## PbPd(BO3)2 [R-3]
r2SCAN meta-GGA results
r2SCAN gap without the coupling: 1.71 eV

## BaTiO3 [C2/m]
r2SCAN meta-GGA results
r2SCAN gap without the coupling: 4.14 eV
observed: BaTiO3 (P4mm): band gap = 3.1 eV (powder, diffuse reflectance)

## Ag3CuCl4 [I-42m]
r2SCAN meta-GGA results
r2SCAN gap without the coupling: 0.64 eV

## Nb3PoBr7 [P3m1]
r2SCAN meta-GGA results
r2SCAN gap without the coupling: 0.81 eV

## BaCuCl3 [P2_1/c]
r2SCAN meta-GGA results
r2SCAN gap without the coupling: 3.11 eV

## C4H6CuN3 [I-42d]
r2SCAN meta-GGA results
r2SCAN gap without the coupling: 2.39 eV

## C7H5BrN2 [P2_1/c]
r2SCAN meta-GGA results
r2SCAN gap without the coupling: 3.23 eV

## K4MgU3O12 [Im-3m]
r2SCAN meta-GGA results
r2SCAN gap without the coupling: 2.45 eV